| formula | symmetry | case | method | remark | volume [Å³/atom] | lab value |
|---|---|---|---|---|---|---|
| Pd<sub>2</sub>AuSn | Fm-3m | - | DFT (PBEsol) | - | 16.5 | - |
| Cu<sub>2</sub>SnS<sub>3</sub> | Imm2 | at 6 GPa | hybrid DFT (HSE06) | - | 18.9 | Cu2SnS3 (Cc) at ambient pressure: volume 20.06 Å³/atom (293 K, diffraction) |
| chalcopyrite-type ZnGeP<sub>2</sub> | - | - | SCAN | - | 19.9 | volume 20.05 Å³/atom (diffraction) |
| CdO | Fm-3m | -4.5% uniaxial strain along [001] | DFT (r2SCAN) | - | 12.9 | unstrained CdO (Fm-3m): volume 12.95 Å³/atom (diffraction) |
| KCN | R3m | - | DFT (r2SCAN) | - | 19.3 | - |
| Ga<sub>2</sub>In<sub>5</sub>As<sub>2</sub>Sb<sub>5</sub> | R3m | at 0.5 GPa | DFT (r2SCAN) | - | 31.2 | - |
| ZrSeS | Pmn2<sub>1</sub> | - | r2SCAN+rVV10 | - | 24.7 | - |
| ordered Mg<sub>0.25</sub>Cd<sub>0.25</sub>Hg<sub>0.5</sub>Se | R3m | R3m order with 40% unlike pairs | DFT (r2SCAN) | - | 28.6 | - |
| ordered In<sub>0.375</sub>Ga<sub>0.625</sub>P<sub>0.25</sub>As<sub>0.75</sub> | R3m | +0.8% biaxial strain in the (0001) plane | CAM-B3LYP | - | 24.5 | - |
| ThAg<sub>2</sub> | P6/mmm | - | DFT (r2SCAN) | - | 22.9 | volume 22.65 Å³/atom (diffraction) |
| 1T-TiSe2 | P-3m1 | at 0.5 GPa | rVV10 | - | 22.2 | TiSe2 (P-3m1) at ambient pressure: volume 21.80 Å³/atom (diffraction) |
| Bi<sub>3</sub>NbO<sub>7</sub> | P2<sub>1</sub> | - | hybrid DFT (HSE06) | - | 15.1 | - |
| Be<sub>4</sub>SO<sub>3</sub> | Cm | - | PET-OMAD-S (machine-learned potential) | - | 8.6 | - |
| CsCl-type LuPd | Pm-3m | - | r2SCAN+rVV10 | - | 19.6 | volume 20.04 Å³/atom (diffraction) |
| Na2WO4 | Fd-3m | - | vdW-DF2 | - | 14.2 | volume 13.59 Å³/atom (298 K, diffraction) |
| Pt<sub>3</sub>Zn<sub>4</sub> | R-3m | - | hybrid DFT (HSE06) | - | 15.6 | - |
| Sc<sub>2</sub>H<sub>2</sub>FBr<sub>3</sub> | P3m1 | - | r2SCAN+D3(BJ) | - | 16.8 | - |
| NiPtBr<sub>6</sub> | R-3 | - | DFT (PBEsol) | not the ground state | 23.6 | - |
| CaAgReO<sub>5</sub> | P4/nmm | - | DFT (r2SCAN) | - | 16.1 | - |
| Rb<sub>2</sub>ZrIBr<sub>5</sub> | I4mm | - | r2SCAN+rVV10 | - | 34.8 | - |
| ordered LiSn<sub>0.5</sub>Si<sub>0.5</sub>S<sub>2</sub> | Cm | - | r2SCANh | - | 20.9 | - |
| ScNbB<sub>2</sub> | Amm2 | - | DFT (r2SCAN) | - | 12.3 | - |
| SrRhIrGe2 | I-4m2 | +0.5% biaxial strain in the (110) plane | LAK | - | 19.9 | - |
| Ti2Ni | I4/mmm | +1.2% biaxial strain in the (001) plane | EAM (force field) | - | 15.4 | unstrained Ti2Ni (Fd-3m): volume 14.94 Å³/atom (diffraction) |
| Ca<sub>2</sub>TaVO<sub>6</sub> | P2<sub>1</sub>/c | - | r2SCAN+U | - | 11.7 | - |
| Sc<sub>2</sub>Ta<sub>3</sub>Ir<sub>5</sub> | P2<sub>1</sub>/m | - | DFT (r2SCAN) | - | 16.3 | - |
| K<sub>2</sub>AgAuO<sub>4</sub> | Amm2 | - | DFT (r2SCAN) | - | 18.9 | - |
| CuAl2-type AgIn<sub>2</sub> | - | -3% biaxial strain in the (110) plane | HISS | - | 21.9 | unstrained AgIn2 (I4/mcm): volume 22.17 Å³/atom (diffraction) |
| C<sub>9</sub>H<sub>10</sub>ClNO<sub>3</sub>S | P-1 | - | r2SCAN+rVV10 | - | 10.1 | - |
| Zr30BeIn4Bi18N | P31m | - | DFT (PBEsol) | - | 21.9 | - |
| Co<sub>2</sub>Ta<sub>11</sub>Se<sub>8</sub> | Pnnm | - | DFT (r2SCAN) | - | 19.3 | - |
| V<sub>5</sub>Ge | Cmmm | - | DFT (r2SCAN) | - | 13.4 | - |